DFT results

PBEsol predicts that B4 Mn1 W3 [Imm2, orthorhombic] has a maximum on-site magnetic moment of 1.68 μ_B, a magnetization of 0.00 T, an abs((N_↑ − N_↓)/(N_↑ + N_↓)) at EF of 0.0 % and a FM stabilisation energy against the most favourable competing order of -20 meV per magnetic atom. r2SCAN+U predicts that Co3 Cu3 O8 [P-4m2, tetragonal] has a maximum on-site magnetic moment of 2.55 μ_B, a magnetization of 0.52 T, an abs((N_↑ − N_↓)/(N_↑ + N_↓)) at EF of 100 % and a FM stabilisation energy against the most favourable competing order of 368 meV per magnetic atom. r2SCAN gives Ca2CuO2Cl2 [I4/mmm] a maximum on-site magnetic moment of 0.50 μ_B, a magnetization of 0.00 T and a FM stabilisation energy against the most favourable competing order of -84 meV per magnetic atom. As measured, Ca2CuO2Cl2 (I4/mmm) has an ordered moment of 0.25 μB (for Cu, neutron diffraction). r2SCAN+U predicts that Al1 Co2 Li1 O4 [Cmmm, orthorhombic] has a maximum on-site magnetic moment of 2.56 μ_B, a magnetization of 0.00 T and a FM stabilisation energy against the most favourable competing order of -97 meV per magnetic atom.